{"compound": "Rb2SnP2O8", "space_group": "No. 147", "method": "r2SCAN meta-GGA", "volume [Å3/atom]": 16.1}
{"compound": "Ru4WSc3", "space_group": "No. 166", "method": "r2SCAN meta-GGA", "volume [Å3/atom]": 15.8}
{"compound": "TaSnTiSe6", "space_group": "No. 156", "system": "biaxially strained by +1% in the (10-10) plane", "method": "BEEF-vdW", "volume [Å3/atom]": 26.3}
{"compound": "IrPt2CoTe6", "space_group": "No. 31", "method": "r²SCAN+rVV10", "volume [Å3/atom]": 22.8}
{"compound": "TiYLaO5", "space_group": "No. 14", "method": "r²SCAN+rVV10", "volume [Å3/atom]": 12.0}
{"compound": "Hg2Pb2SeTe3", "space_group": "No. 115", "method": "GGA-PBEsol", "volume [Å3/atom]": 38.2}
{"compound": "K5Fr2O2Cl3", "space_group": "No. 139", "method": "r²SCAN+rVV10", "volume [Å3/atom]": 30.1}
{"compound": "α-Ti3C2Si", "system": "biaxially strained by +3% in the (10-10) plane", "method": "HSE06 hybrid DFT", "volume [Å3/atom]": 12.4, "observed": "unstrained Ti3C2Si (P63/mmc): volume 11.96 Å³/atom (diffraction)"}
{"compound": "Al3CoTi2", "space_group": "No. 65", "method": "DFT-LDA", "remark": "doubtful", "volume [Å3/atom]": 14.0}
{"compound": "Ta2MgS4", "space_group": "No. 44", "system": "at 16 gigapascals", "method": "HSE06 hybrid DFT", "volume [Å3/atom]": 16.0}
{"compound": "Ca5Ge2Sb2", "space_group": "No. 64", "method": "r²SCAN+rVV10", "volume [Å3/atom]": 28.6}
{"compound": "MgTlLiNaSbSe4", "space_group": "No. 186", "method": "r²SCAN+rVV10", "volume [Å3/atom]": 25.0}
{"compound": "TiLi3RbS4", "space_group": "No. 215", "method": "HSEsol", "volume [Å3/atom]": 25.8}
{"compound": "Zn2SeS", "space_group": "No. 115", "method": "r2SCAN meta-GGA", "volume [Å3/atom]": 21.1}
{"compound": "Pd3Ni2Ir4", "space_group": "No. 71", "method": "GGA-PBEsol", "volume [Å3/atom]": 13.5}
{"compound": "Zn2MgSe3", "space_group": "No. 156", "method": "PET-OMat-S (machine-learned potential)", "volume [Å3/atom]": 24.7}
{"compound": "La2CoC2", "space_group": "No. 139", "method": "MACE-MPA-0 (machine-learned potential)", "volume [Å3/atom]": 18.6}
{"compound": "AlMnTe", "space_group": "No. 216", "method": "HSE06 hybrid DFT", "remark": "not the ground state", "volume [Å3/atom]": 25.1}
{"compound": "tetragonal triiron boride", "space_group": "No. 82", "method": "r2SCAN meta-GGA", "volume [Å3/atom]": 9.9}
{"compound": "Ni8Ge2Si", "space_group": "Immm", "method": "r2SCAN meta-GGA", "volume [Å3/atom]": 11.3}
{"compound": "Ta2V2Mo3", "space_group": "C2/m", "method": "r2SCAN meta-GGA", "volume [Å3/atom]": 15.6}
{"compound": "Ga2Ir4FeMg", "space_group": "No. 123", "method": "r2SCAN meta-GGA", "volume [Å3/atom]": 13.8}
{"compound": "Al5Ag3", "space_group": "No. 10", "method": "PET-MAD-S 1.6 (machine-learned potential)", "volume [Å3/atom]": 16.3}
{"compound": "OsTiLi2O6", "space_group": "No. 146", "method": "r2SCAN meta-GGA", "volume [Å3/atom]": 9.8}